How well do first-principles methods describe fcc Cu?

Thermal expansion at 300 K. Calculations give 14.7 10⁻⁶/K with r²SCAN, quasi-harmonic to first order, 14.09 10⁻⁶/K with PBEsol, 18 10⁻⁶/K with first-order quasi-harmonic phonons in HSE06 (with r²SCAN's k-mesh correction), 15.73 10⁻⁶/K with PET-OMAD-S (machine-learned potential), 14.7 10⁻⁶/K with r2SCAN, 13.23 10⁻⁶/K with LDA, 16.35 10⁻⁶/K with PBE and 20.2 10⁻⁶/K with fully quasi-harmonic phonons in HSE06 (with r²SCAN's k-mesh correction). Measurements give 17 10⁻⁶/K (cubic, 298 K) and 16.7 10⁻⁶/K (293 K, selected literature value).

Melting point. Calculations give 1407 K with PBEsol. In the lab it is 1080 °C, or 1353 K (approximate value).

Shear modulus. Calculations give 37.86 GPa with SevenNet-0 (machine-learned potential), 66.78 GPa with revTPSS, 51.65 GPa with PET-OMAD-S (machine-learned potential), 57.5 GPa with r2SCAN, 64.19 GPa with LDA, 44.25 GPa with PET-MAD-S 1.6 (machine-learned potential), 50.55 GPa with PBE, 32.5 GPa with vdW-DF2, 52.8 GPa with vdW-DF3-opt2, 45.75 GPa with MACE-MPA-0 (machine-learned potential), 58.83 GPa with PBEsol, 31.1 GPa with CHGNet 0.3.0 (machine-learned potential), 60.06 GPa with r²SCAN+rVV10 and 18.26 GPa with GFN1-xTB (tight binding). Measurements give 45 GPa (approximate), 48.3 GPa (293 K, isotropic aggregate) and 47 GPa (298 K).

Band gap. Calculations give 0.00 eV with PBE+SOC, 0.00 eV with AM05, 0.00 eV with PBEsol, 0.00 eV with r2SCAN, 0.00 eV with RPBE, 0.00 eV with vdW-DF-C09, 0.00 eV with vdW-DF2, 0.00 eV with TPSS, 0.00 eV with PBE, 0.00 eV with LDA, 0.00 eV with MN12-L, 0.00 eV with MS-PBEl, 0.00 eV with optB86b-vdW and 0.00 eV with r²SCAN+SOC. In the lab it is 0 eV (a metal, no gap).

Entropy at 300 K. Calculations give 30.72 J/(K mol Cu) with LDA, 31.74 J/(K mol Cu) with PET-OMAD-S (machine-learned potential), 31.7 J/(K mol Cu) with r2SCAN, 31.28 J/(K mol Cu) with PBEsol and 33.23 J/(K mol Cu) with PBE. Experiment gives 33.15 J/(mol K) (standard entropy, 298.15 K) and 33.3 J/(mol K) (standard entropy, fcc, 298 K).

Resistivity at 300 K. Calculations give 1.664 μΩ cm with PBEsol, 1.69 μΩ cm with phonons alone in r²SCAN, at 300 K and 1.7 μΩ cm with r2SCAN. Experiment gives 1.7 μΩ cm (fcc, 298 K).